Values from experiment

When BaAgBi (P63/mmc, 6 atoms per cell) is measured, the conventional cell volume is 194.3 Å³.
Researchers measured Ge3N4 (P31c, 28 atoms per cell, powder) and found that its conventional cell volume is 346.1 Å³.
Researchers measured Nb5Si3 (β (T1), I4/mcm, Z = 4) and found that its conventional cell volume is 515.9 Å³.
Researchers measured BaV2Ni2O8 (R-3, hexagonal axes, Z = 3, diffraction) and found that its conventional cell volume is 489.4 Å³.
When LiV2P3O12 (P21/c, Z = 4, diffraction) is measured, the conventional cell volume is 823.8 Å³.
Researchers measured C4H9O2N3 (P21/c, Z = 4, 298 K, diffraction) and found that its conventional cell volume is 645.6 Å³.
Researchers measured Pu2Ni17 (P63/mmc, 38 atoms per cell, diffraction) and found that its conventional cell volume is 476.7 Å³.
When Cs7NbIn3As5 (P-1, 32 atoms per cell, diffraction) is measured, the conventional cell volume is 1247 Å³.
When YCo3B2 (P6/mmm, Z = 1, X-ray diffraction) is measured, the conventional cell volume is 66.33 Å³.
When GdIn (Pm-3m, Z = 1, diffraction) is measured, the conventional cell volume is 56.18 Å³.
When FeSb (B8_1, P63/mmc, Z = 2) is measured, the conventional cell volume is 76.19 Å³.
Researchers measured Cs2IrBr6 (K2PtCl6 type, Fm-3m, 36 atoms per cell) and found that its conventional cell volume is 1168 Å³.
Researchers measured H16PbC6N2Cl4 (P212121, Z = 4, 100 K, diffraction) and found that its conventional cell volume is 1780 Å³.
When K2ReH9 (P-62m, Z = 3, diffraction) is measured, the conventional cell volume is 442.8 Å³.
When Ga5Mg2 (Ga5Mg2 type, I4/mmm, 28 atoms per cell) is measured, the conventional cell volume is 528.3 Å³.
When NdO (Fm-3m, Z = 4, powder) is measured, the conventional cell volume is 124.6 Å³.
Researchers measured Ce2Ni2Sn (orthorhombic W2CoB2-type, Immm, Z = 2, 300 K, powder X-ray diffraction) and found that its conventional cell volume is 215.1 Å³.
Researchers measured GeTe (cubic rock-salt, Fm-3m, 8 atoms per cell) and found that its conventional cell volume is 216 Å³.
Researchers measured LaOF (P4/nmm, 6 atoms per cell, diffraction) and found that its conventional cell volume is 97.94 Å³.
When AgNO3 (calcite type, R-3c, hexagonal axes, 30 atoms per cell, 423 K) is measured, the conventional cell volume is 391 Å³.
When LiPH6C3O7 (P-1, 36 atoms per cell, 85 K, diffraction) is measured, the conventional cell volume is 346.1 Å³.
Researchers measured CdAs2O6 (PbSb2O6 type, P-31m, Z = 1) and found that its conventional cell volume is 98.39 Å³.
When CoC5O3N5H5 (P-1, 38 atoms per cell, 294 K, diffraction) is measured, the conventional cell volume is 378.9 Å³.
When NaReF6 (Fm-3m, Z = 4, powder X-ray diffraction) is measured, the conventional cell volume is 547.3 Å³.